Crystal & Symmetry & Theory & Mean linear thermal expansion coefficient at 300 K [10⁻⁶/K] & Mean Grüneisen parameter at 300 K & Heat capacity at constant pressure at 300 K [J/(mol K)] & Entropy at 298.15 K [J/(mol K)] & measured \\
\hline
Be4TeS3 & P-43m & PET-OMAD-S (machine-learned potential) & 6.829 & 0.843 & 153.28 & 148.64 & - \\
rock-salt YSe & - & PET-OMAD-S (machine-learned potential) & 9.110 & 1.222 & 48.22 & 73.92 & - \\
osbornite (TiN) & - & PET-OMAD-S (machine-learned potential) & 5.679 & 1.476 & 36.76 & 30.28 & linear thermal expansion coefficient 9.35 10⁻⁶/K (298 to 1373 K), heat capacity 37.1 J/(mol K) (298 K), standard entropy 7.24 cal/(mol K) (NaCl type, 298 K) \\
zircon-type ZrSiO$_4$ & - & DFT (PBEsol) & 2.753 & 0.706 & 100.98 & 86.34 & linear thermal expansion coefficient 4 10⁻⁶/K (zircon, ceramic, average), Grüneisen parameter 0.89 (zircon, from thermal expansion, bulk modulus and specific heat, from elastic constants), heat capacity 98.8 J/(mol K) (zircon, 298 K), standard entropy 84 J/(mol K) (zircon, 298 K) \\